Calculated properties

Within r2SCAN, Th3Pd3Sn2Ge (space group P63mc) is found to have an E_form of -0.9 eV per atom.

Within SevenNet-0 (machine-learned potential), rhombohedral NaLiTa2O6 (space group #146) is found to have an E_form of -2.7 eV per atom.

tetragonal LiInH4 (space group #88) was studied in r²SCAN+rVV10, where its E_form equals 0.0 eV per atom.

Within HSE06+D3, tetragonal Pd2OBr2 (space group #141) is found to have an E_form of -0.4 eV per atom.

triclinic SrCaBiS4 (space group #2) was studied in r²SCAN+rVV10, where its E_form equals -1.5 eV per atom.

MnSbS2Br (space group C2/m) was studied in r²SCAN+rVV10, where its E_form equals -0.8 eV per atom.

Within MACE-MPA-0 (machine-learned potential), orthorhombic NbRe (space group #67) is found to have an E_form of 0.0 eV per atom.

Within r²SCAN+rVV10, tetragonal LaZnSbO (space group #129) is found to have an E_form of -2.0 eV per atom.

Within r²SCAN+rVV10, cubic RbNbCl6 (space group #216) is found to have an E_form of -1.8 eV per atom.

Within r2SCAN, tetragonal CoBeAl (space group #129) is found to have an E_form of -0.2 eV per atom.

Within revPBE, tetragonal PbAl2TiO6 (space group #123) (remark: doubtful: it includes the strain energy of another functional's geometry) is found to have an E_form of -2.1 eV per atom.

NbCo2Al (space group P4/mmm) was studied in r2SCAN, where its E_form equals -0.3 eV per atom.

trigonal Zn3O2(OH)2 (space group #164) was studied in r2SCAN, where its E_form equals -1.2 eV per atom.

Within r²SCAN+rVV10, tetragonal ZrTaTe (space group #129) (NM calculation) is found to have an E_form of -0.6 eV per atom.

Within PBEsol, VWSi (space group F-43m) is found to have an E_form of 0.6 eV per atom.

Within r²SCAN+U, Na3Co2Fe2O8 (space group P2/m) is found to have an E_form of -1.5 eV per atom.

Within r²SCAN+rVV10, rhombohedral BiIn2Te2 (space group #166) is found to have an E_form of -0.3 eV per atom.

rhombohedral ScAlCO (space group #166) was studied in r²SCAN+rVV10, where its E_form equals -1.9 eV per atom.

Within r²SCAN+rVV10, K2CuTaSe4 (space group Fddd) is found to have an E_form of -1.1 eV per atom.

Within r²SCAN+rVV10, delafossite YCuO2 (space group #166) is found to have an E_form of -2.6 eV per atom.

LiLaAsH (space group P-6m2) was studied in PBE, where its E_form equals -1.1 eV per atom.

monoclinic AgSnP2Se6 (space group #5) was studied in optB86b-vdW, where its E_form equals -0.1 eV per atom.

Within r2SCAN, Ni2ZnSi (space group P21/m) is found to have an E_form of -0.3 eV per atom.

Within r2SCAN, trigonal TiIr2Si2 (space group #164) is found to have an E_form of -0.7 eV per atom.

Within r2SCAN, tetragonal scandium phosphate (space group #88) is found to have an E_form of -3.1 eV per atom.

AgScTh2Se6 (space group P21/c) was studied in r²SCAN+D4, where its E_form equals -1.7 eV per atom.

BaSrMnSnO6 (space group P3m1) was studied in PBE, where its E_form equals -2.1 eV per atom.

hexagonal La2IrPtI (space group #187) was studied in r²SCAN+rVV10, where its E_form equals -1.1 eV per atom.

Chevrel phase CdMo6S8 was studied in r2SCAN, where its E_form equals -0.8 eV per atom.

CaTaN2 (space group P4/nmm) was studied in r2SCAN, where its E_form equals -1.2 eV per atom. Experimentally, CaTaN2 (R-3m) has a formation enthalpy of -643.7 kJ/mol (powder, high-temperature oxide melt drop solution calorimetry).

Within r²SCAN+rVV10, NaZn2InTe4 (space group I-42m) is found to have an E_form of -0.6 eV per atom.

Within r2SCAN, orthorhombic WCoSi (space group #63) is found to have an E_form of -0.4 eV per atom.